Calculated properties

According to GFN1-xTB (tight binding), Al5P2As2Sb [Imm2] has a volume per atom of 22.1 A^3/atom.
At the r2SCAN level, ScMgPd4Ga2 [P4/mmm, No. 123] shows a volume per atom of 15.4 A^3/atom.
According to r2SCAN+rVV10, C4N5S3 [P-1, No. 2] has a volume per atom of 13.6 A^3/atom. In experiments on C4N5S3 (P-1), the volume is 14.26 Å³/atom (293 K, diffraction).
At the MACE-MPA-0+D3(BJ) (machine-learned potential) level, AgBO2 [C2/c, No. 15] shows a volume per atom of 12.4 A^3/atom.
At the r2SCAN+rVV10 level, NaTl2AgI4 [P2/m, No. 10] shows a volume per atom of 35.5 A^3/atom.
According to r2SCAN, BaRhGe3 [I4mm] has a volume per atom of 21.2 A^3/atom.
According to HSE06, Zr8NiPtGa2 [P422, No. 89] has a volume per atom of 19.9 A^3/atom.
According to PBEsol, Cu3Y3SeS5 [P31m, No. 157] has a volume per atom of 22.5 A^3/atom.
At the PET-OMat-S (machine-learned potential) level, chalcopyrite CdSnAs2 [I-42d, No. 122] ((100)-plane biaxial strain: -1%) shows a volume per atom of 29.4 A^3/atom.
At the PET-OMAD-S (machine-learned potential) level, ZrTi6Sn2Si2 [R3m, No. 160] shows a volume per atom of 17.1 A^3/atom.
At the HSE06 level, Pb3CdS2Se2 [R3m] (-4.5% uniaxial strain along [11-20]) shows a volume per atom of 26.5 A^3/atom.
At the MACE-MPA-0 (machine-learned potential) level, Nb2Co2GeGa [Pmc21] shows a volume per atom of 14.3 A^3/atom.
According to AM05, RbMg4Sb3 [P4/mmm, No. 123] has a volume per atom of 31.1 A^3/atom.
At the r2SCAN+rVV10 level, PdPoCl2 [P2_1/m, No. 11] shows a volume per atom of 24.1 A^3/atom.
According to HSE06, Nb3Co2Al3 [P-62m, No. 189] has a volume per atom of 15.4 A^3/atom.
According to PBEsol, RbKZn2P2 [P-3m1, No. 164] has a volume per atom of 24.6 A^3/atom.
According to r2SCAN+rVV10, PbS [P6_3mc, No. 186] has a volume per atom of 27.0 A^3/atom. Experimentally, PbS (Fm-3m) has a volume of 26.15 Å³/atom (diffraction).
According to r2SCAN, NaBa2NpO6 [Fm-3m, No. 225] has a volume per atom of 15.7 A^3/atom.
At the r2SCAN+rVV10 level, Cd2CP2O6Cl2·5H2O [P-1, No. 2] shows a volume per atom of 10.9 A^3/atom. When Cd2CP2O6Cl2·5H2O (P-1) is measured, the volume is 11.21 Å³/atom (120 K, diffraction).
According to HSE06, Ba2YTaO6 [I4/m] has a volume per atom of 15.0 A^3/atom.
At the r2SCAN level, Ca6MgAg2 [Immm, No. 71] shows a volume per atom of 32.9 A^3/atom.
According to r2SCAN, Ag2ZnTiS3Te [Cm, No. 8] has a volume per atom of 23.6 A^3/atom.
According to r2SCAN0, C15 SmRh2 has a volume per atom of 17.6 A^3/atom. Measurements on SmRh2 (Fd-3m) find a volume of 17.86 Å³/atom (diffraction).
At the r2SCAN level, NbIrAl2 [P4/mmm, No. 123] shows a volume per atom of 15.0 A^3/atom.
According to mBEEF, Ba2Cd4InSi3 [P-4m2, No. 115] has a volume per atom of 25.4 A^3/atom.
At the r2SCAN level, Ag2HgSnS3Se [Cm, No. 8] shows a volume per atom of 25.5 A^3/atom.
According to r2SCAN+U, La2CoTi3O10 [I-4m2, No. 119] has a volume per atom of 12.4 A^3/atom.
According to r2SCAN+rVV10, TaTeS [P2_1/m, No. 11] has a volume per atom of 24.5 A^3/atom.
According to rev-vdW-DF2, Ti3VS3Se5 [P3m1] has a volume per atom of 20.2 A^3/atom.
At the r2SCAN level, Ca6ZnAl2 [Immm, No. 71] shows a volume per atom of 32.1 A^3/atom.
At the r2SCAN level, La3PtGe [Pnma, No. 62] shows a volume per atom of 29.8 A^3/atom.
At the r2SCAN level, Nb6V3Ni3C2 [Imm2] shows a volume per atom of 13.6 A^3/atom.